Simulation summary

Crystal & Space group & System & Method & Remark & Theoretical electronic band gap [eV] & measured \\
\hline
In2HfBr6 & Fm-3m & - & DFT-HSE06 & - & 3.76 & - \\
PdBeSi3 & P-4m2, No. 115 & - & DFT-r2SCAN & - & 0.00 & - \\
Dy3Al3O8(CO3) & P6_3/mcm, No. 193 & spin-restricted & DFT-r2SCAN & 4f levels left out & 4.07 & - \\
vacancy-ordered double perovskite Cs2TiBr6 & - & - & r²SCAN+rVV10 & - & 1.79 & optical gap 1.88 eV (powder, indirect optical onset) \\
K2FeVF6 & Fm-3m, No. 225 & - & DFT-HSE06 & - & 3.38 & - \\
hexagonal K3As & - & - & DFT-HSE06 & - & 0.67 & - \\
MnO2 & Cmmm & - & r²SCAN+U & - & 0.00 & MnO2 (phase not stated): band gap 0.25 eV \\
WMo3Se5Te3 & P3m1, No. 156 & at 4 gigapascals & HSE06@PBE & - & 0.72 & - \\
α-quartz SiO2 & P3121 & +3.6% uniaxial strain along [0001] & PBEsol+D3 & - & 5.80 & unstrained SiO2 (α-quartz, P3121): band gap 8.9 eV \\
NiSi3P4 & I-42m, No. 121 & - & DFT (LDA) & - & 0.27 & - \\
BaSm2Te4 & Pnma, No. 62 & - & DFT-HSE06 & 4f levels left out & 1.34 & - \\
CsH4 & P6_3/m, No. 176 & - & DFT-HSE06 & - & 2.92 & - \\
LiLa2VO6 & P2_1/c, No. 14 & - & DFT-HSE06 & - & 3.27 & - \\
Na3VO4 & Pmn21 & start: r²SCAN & GW (G0W0@r²SCAN) & - & 7.04 & - \\
cubic BAs & F-43m & +1.5% biaxial strain in the (001) plane & DFT-PBEsol & - & 0.76 & unstrained BAs (cubic (zinc blende), F-43m): band gap 1.82 eV (single crystal, 300 K, UV-visible absorption) \\
TaNb3N4Br4 & P3m1, No. 156 & - & PBE+D3(BJ) & - & 0.00 & - \\
rhombohedral perovskite CsGeCl3 & - & start: r²SCAN & GW (G0W0@r²SCAN) & - & 3.39 & - \\
CsCl-type RbCl & - & - & GW (G0W0@PBE) & - & 7.83 & RbCl (rocksalt, Fm-3m): band gap 8.2 eV (80 K, direct, Γ15(3/2)-Γ1 interband threshold, optical absorption) \\
LiZnPS4 & I-4, No. 82 & at 4.5 gigapascals & DFT-HSE06 & - & 3.56 & LiZnPS4 (I-4) at ambient pressure: optical gap 3.38 eV (at an unstated temperature) \\
ZrS2 & - & isolated sheet & DFT-PBEsol & - & 1.02 & - \\
CsFeTiO4 & Cc, No. 9 & - & DFT-r2SCAN & - & 2.69 & - \\
Sr2AgPBr2 & P6_3/mmc, No. 194 & - & DFT-r2SCAN & - & 1.23 & - \\
PtSSe & P3m1, No. 156 & P3m1 chemical order, 20% hetero-pairs & DFT (LDA) & - & 0.00 & - \\
ordered Ge0.5Si0.5O2 & Cmmm, No. 65 & - & HSE06@PBE & - & 4.63 & - \\
AgTaXe2I6 & Fm-3m, No. 225 & - & DFT-HSE06 & - & 1.85 & - \\
Li7Rh & Fm-3m, No. 225 & - & DFT-PBEsol & - & 0.00 & - \\
B4P2O11 & Cm, No. 8 & - & DD-r²SCANH & - & 11.80 & - \\
TaSiC2 & P3m1, No. 156 & - & r²SCAN+D3(BJ)-ATM & - & 0.00 & - \\
BaSrTaMoO6 & P4/nmm & - & DFT-r2SCAN & - & 0.32 & - \\
AlBAs2 & P-4m2, No. 115 & - & DFT (LDA) & - & 0.64 & - \\
MnPtAu & Imm2 & - & DFT-PBE & - & 0.00 & - \\
Fr3SnBr5 & P4/mmm, No. 123 & - & r²SCAN+rVV10 & - & 1.09 & - \\